Pr2Sc3Si4 (Pnma, #62) by r2SCAN -> plasma frequency 1.48 eV, rms Fermi velocity 1.54 ×10⁵ m/s, resistivity times mean free path 38.2 ×10⁻¹⁶ Ω m², lowest plasma frequency 1.34 eV, highest plasma frequency 1.69 eV, resistivity times mean free path along best axis 30.9 ×10⁻¹⁶ Ω m²
Y2Ni4PdAs3 (P-4m2) by r2SCAN -> mean Bader basin volume (Y) 14.8 Å³, mean Bader basin volume (Ni) 13.3 Å³, mean Bader basin volume (Pd) 17.8 Å³, mean Bader basin volume (As) 19.1 Å³
AlPSi (P3m1, #156) by HSE06 + spin-orbit coupling -> undoped Seebeck coefficient (900 K) -262 μV/K
InSn4 (Cmmm, #65) by r2SCAN -> unscreened plasma energy of free electrons 8.72 eV, least unscreened plasma energy over polarisations 8.02 eV, lowest plasmon 12.97 eV, plasmonic quality −ε1/ε2 at 633 nm 1.2, sunlight absorbed by an opaque piece 14 %, daylight through a 10 nm film 11 %
Ir2Ti3Zn (P-3m1, #164) by r2SCAN -> states at the Fermi level per eV per atom of its element (Ti 3d) 1.07, states at the Fermi level per eV per atom of its element (Ir 5d) 0.50, states at the Fermi level per eV per atom of its element (Zn 3d) 0.014
chalcopyrite CdSnP2 (I-42d) by the relaxation of a second structure type (r2SCAN+rVV10) -> theoretical change of the functional's gap to the α-NaFeO2-type form -0.81 eV, change of volume to the α-NaFeO2-type form -19.3 %
Sc6Sn2O (Fm-3m), (111) surface, ending in O over Sc3Sn by r2SCAN -> work function 3.56 eV
Sm(NH2SO3)3·H2O (P-1, #2), (001) facet, top layer O (out of SO), then half a layer of O, H, S (out of SO) and N2HO, from the bulk band edges by r2SCAN+rVV10 (remark: 4f levels left out) -> surface ionization energy 8.64 eV
AlPt5Sb (P4/mmm, #123) by r2SCAN -> density 15.98 g/cm³, energy above competing phases -6 meV/atom, cohesive energy 5.51 eV/atom, states at Fermi level 0.16 per eV per atom
BRbSe3 (P21/c, #14) by r2SCAN -> density 3.99 g/cm³, energy above competing phases -1 meV/atom, cohesive energy 3.57 eV/atom
Mn2Pd6Pt (C2/m, #12) by r2SCAN -> states at Fermi level with spin-orbit coupling 0.85 per eV per atom
epsilon-NTi2 (P42/mnm, #136), sheared by +1.5% between the [110] and [001] axes by PET-OMat-S (machine-learned potential) -> energy relative to the unstrained cell 1.173 meV/atom, shear stress 1.996 GPa
HfO2 (Pca21), Al on Hf's site next to Zr on Hf's site by HSE06 -> binding energy (positive if they attract) (Al_Hf(0) + Zr_Hf(0) → Al_Hf–Zr_Hf(0)) 0.01 eV, binding energy (positive if they attract) (Al_Hf(-1) + Zr_Hf(0) → Al_Hf–Zr_Hf(-1)) 0.02 eV
EuO9Si3Sn (P-6c2, #188) by r2SCAN -> field gradient Vzz (Si) 2.45 ×10²¹ V/m², field gradient's asymmetry (Si) 0.62
CaGeZn (F-43m, #216) by HSE06 -> formation energy -0.35 eV/atom
AuCsTe3Y (Cmcm, #63) by r2SCAN+rVV10 -> field gradient Vzz (Cs) 5.35 ×10²¹ V/m², field gradient's asymmetry (Cs) 0.49, quadrupole coupling size (Cs) 0.443 MHz, highest NQR line (Cs) 0.093 MHz, field gradient Vzz (Y) -3.49 ×10²¹ V/m², field gradient's asymmetry (Y) 0.81
zincblende MgS by the RPA on the bulk modulus (on r2SCAN's orbitals) -> bulk modulus by the RPA 62.7 GPa; vs experiment: MgS (Fm-3m): bulk modulus 78.9 GPa (powder, high-pressure equation of state)
hafnon (HfO4Si), Ti_Hf–Si_Hf by PBE0 (remark: the host may rearrange around Si_Hf–Ti_Hf(+2)) -> transition level above valence band (+2/+1) 0.83 eV
Ba3S2Se (Immm, #71), 600 K by r2SCAN+rVV10 -> frequency below which heat is carried in 100 nm grains (50%) 53 cm-1, frequency below which heat is carried in 100 nm grains (90%) 98 cm-1
H2HfO6P2 (P-3, #147) by HSE06 -> theoretical least direct gap 7.02 eV, theoretical band gap with spin-orbit coupling 6.94 eV, theoretical least direct gap with spin-orbit coupling 6.99 eV
CuDy3O (Cmcm, #63) by r2SCAN -> bulk modulus 86 GPa
TaPt2/AlGaN2(000-1) metal-semiconductor junction by r2SCAN with HSE06 band edges (remark: this method failed its lab check) -> electron barrier 2.29 eV, hole barrier 1.89 eV
CdClI (P21/m, #11), nanosheet, 3-layer-thick film by rVV10 -> cleavage energy 0.24 J/m2
F4MnV (Pnma, #62), temperature: 300 by Boltzmann equation in PET-OMat, on a structure that the potential relaxed and DFT didn't -> mean lattice thermal conductivity at 300 K by the Boltzmann equation in a learned potential 6.38 W/(m K), lattice thermal conductivity in its best direction at 300 K by the Boltzmann equation in a learned potential 11.48 W/(m K), lattice thermal conductivity in its worst direction at 300 K by the Boltzmann equation in a learned potential 3.79 W/(m K), ratio of the best direction's lattice thermal conductivity to the worst's at 300 K by the Boltzmann equation in a learned potential 3.03, mean lattice thermal conductivity with one isotope of each element at 300 K by the Boltzmann equation in a learned potential 6.38 W/(m K), mean width of the phonons, as a share of their frequency, at 300 K by the Boltzmann equation in a learned potential 2.00 %